Computed values

| Formula | Symmetry | Method | Estimated E_abs (Ce³⁺, lowest 4f→5d) [eV] |
|---|---|---|---|
| tetragonal LiBaMgGaSiN4 | I-4, no. 82 | r2SCAN+U ΔSCF, scaled to measurement | 1.86 |
| K6Li4Ba5Mg5H30 | R3m | r2SCAN+U ΔSCF, scaled to measurement | 2.37 |
| pyrochlore yttrium pyrogermanate | - | r2SCAN+U ΔSCF, scaled to measurement | 3.01 |
| hexagonal Ca5(AsO4)3Cl | P63, no. 173 | r2SCAN+U ΔSCF, scaled to measurement | 3.81 |
| paraelectric lanthanum borogermanate | - | r2SCAN+U ΔSCF, scaled to measurement | 4.44 |
| LaAlBr6 | P-1 | PBEsol ΔSCF, scaled to measurement | 3.60 |
| orthorhombic barium bromate | Fdd2, no. 43 | PBEsol ΔSCF, scaled to measurement | 3.82 |